First-principles data

We ran r²SCAN+rVV10 on AgCd2AlTe4 in I-42m and found that its second-order elastic constant C11 is 58.9 GPa, its second-order elastic constant C12 is 39.1 GPa, its second-order elastic constant C13 is 40.1 GPa, its second-order elastic constant C33 is 56.4 GPa, its second-order elastic constant C44 is 21.0 GPa and its second-order elastic constant C66 is 20.9 GPa. When ScTi3P2 in I4mm is calculated with PBEsol, the calculated bandgap energy is 0.00 eV. We ran r²SCAN on NaCuH3 in P-1 and found that its energy above hull (E_hull) is 49 meV atom⁻¹, its E_coh is 2.48 eV per atom and its D_calc is 2.24 g/cm3. When La4MgRu in F-43m is calculated with r²SCAN, the D_calc is 6.16 g/cm3, the ΔE vs. competing phases is -6 meV atom⁻¹, the E_coh is 4.19 eV per atom and the density of states at the Fermi level is 0.93 per eV per atom. When a manganese interstitial defect in wurtzite gallium mononitride is calculated with r²SCAN with HSE06 band edges, the ZPL energy for hole capture by the +1 charge state is 2.55 eV. We ran r²SCAN+rVV10 with HSE06 band edges on a fluorine atom occupying a tellurium lattice site in Cu2HgGeTe2Se2 in C2 (under the most favorable growth conditions for the defect) and found that its E_form (E_F at midgap) is 1.28 eV. When BaSb2O4 in C2/m (at 300 K) is calculated with r²SCAN+rVV10, the phononic part of the thermal conductivity is 3.0 W m-1 K-1, the lattice contribution to thermal conductivity in the isotopically pure limit is 3.0 W m-1 K-1, the phonon thermal conductivity κ_ph in grains of size 100 nm is 2.4 W m-1 K-1, the lattice thermal diffusivity is 1.8 mm²/s, the C_V is 1.66 MJ/(m³ K) and the heat-capacity-weighted mean anharmonic linewidth relative to frequency (%) is 3.7. When clinopyroxene CaCoGe2O6 (T = 300 K) is calculated with r²SCAN+U, the third-order anharmonic force in classically sampled thermal configurations as a percent of the harmonic force is 16, the four-phonon percentage of the total scattering rate of heat-carrying phonons is 6 and the coherences' conductivity κ_C as a percentage of total lattice thermal conductivity is 10. We ran PBEsol on Al6GaP4As3 in R3m and found that its wavenumber of the lowest-lying optical phonon at the Brillouin zone centre (negative if imaginary) is 42.71 1/cm. We ran r²SCAN on MgAu2 in C2/m and found that its EFG V_zz (Mg) is 0.34 ×10²¹ V/m², its quadrupole asymmetry parameter for magnesium is 0.90, its magnitude of C_Q(Mg) is 1.65 MHz and its highest Mg NQR frequency is 0.444 MHz. We ran r²SCAN on Zr4C2O in C2/m and found that its average net Bader charge per Zr atom is 1.44 e, its average net Bader charge per C atom is -2.13 e and its average net Bader charge per O atom is -1.49 e. When an arsenic atom occupying an oxygen lattice site in montroydite (mercury monoxide) (1 out of 16) is calculated with rVV10, the net spin magnetic moment per cell is 1 Bohr magnetons and the maximum spin magnetic moment on a single atom is 0.280 Bohr magnetons. When the (010) surface of Cd4HgS4Se in Cm (4.2 Å film) is calculated with AM05 (remark: doubtful: it includes the strain energy of another functional's geometry), the surface formation energy is 0.29 J/m². When C19H16N2O in P-1 is calculated with r²SCAN+rVV10, the calculated direct gap E_g^dir is 2.90 eV. We ran r²SCAN on CsAgSiF6 in P312 and found that its average volume per atom is 19.1 Å³ per atom. We ran GW (G0W0 from HSE06) on KAuICl in R3m and found that its calculated direct band gap is 6.413 eV. When LiTlMgBr4 in P21/m is calculated with r²SCAN+rVV10, the EFG V_zz (Mg) is -1.26 ×10²¹ V/m², the quadrupole asymmetry parameter for magnesium is 0.31, the magnitude of C_Q(Mg) is 6.05 MHz and the highest Mg NQR frequency is 1.78 MHz. When TiCu6Zn5 in Cmmm is calculated with r²SCAN, the small-sphere absorption in water over the 400–700 nm range is 13 μm²/μm³ and the small-sphere absorption in water over the 700–1350 nm range is 3.8 μm²/μm³. When HfFe2Pd9 in P4/mmm (biaxially strained by +1% in the (110) plane) is calculated with r²SCAN, the density of states within about 0.4 eV of the Fermi energy is 0.618 states/eV per atom, the spin polarization around the Fermi energy is -29.90 % and the maximum spin magnetic moment on a single atom is 3.560 Bohr magnetons. When V5Ge in Cmmm is calculated with r²SCAN, the bulk modulus under hydrostatic loading is 185 GPa. When Li3V5O8 in R-3m is calculated with HSE06, the largest site-resolved magnetic moment is 2.09 Bohr magnetons, the magnetization is 0.16 T and the energy by which FM order is favored over the best competing order is -125 meV per magnetic atom. We ran r²SCAN+rVV10 on indium sesquiselenide in Cc and found that its bulk modulus B is 28 GPa. Experiment gives In2Se3 (beta' (monoclinic, layered), C2/m) a bulk modulus of 41.7 GPa (powder, synchrotron XRD in diamond anvil cell). We ran r²SCAN+rVV10 on Sr2ZnBiAs in P21/m and found that its second-order elastic constant C46 is -1.3 GPa. We ran r²SCAN on Si/Zn site exchange in zinc orthosilicate-III (charge: 0) and found that its site-exchange energy for two neighboring atoms is 3.54 eV.